Within DD-r2SCANH with spin-orbit coupling, Sr(SCN)2 (strontium thiocyanate) (#15) is found to have a calculated band gap Eg of 6.37 eV. Within PBE, ThPt3 (#221) is found to have a calculated band gap Eg of 0.00 eV. delafossite AgScO2 was studied in HSE06, where its calculated band gap Eg equals 3.53 eV. Measurements on AgScO2 (R-3m) find an optical gap of 3.8 eV (powder, diffuse reflectance). Mn3As2 (#137) was studied in HSE06, where its calculated band gap Eg equals 1.21 eV. Within HSE06, LiRuO3 (#161) is found to have a calculated band gap Eg of 1.58 eV. double perovskite Ca2MnWO6 was studied in r2SCAN+rVV10, where its calculated band gap Eg equals 1.30 eV. TlAgCd2S4 (#7) was studied in HSE06, where its calculated band gap Eg equals 1.18 eV. SrHgSiS4 (Ama2) was studied in HSE06, where its calculated band gap Eg equals 3.00 eV.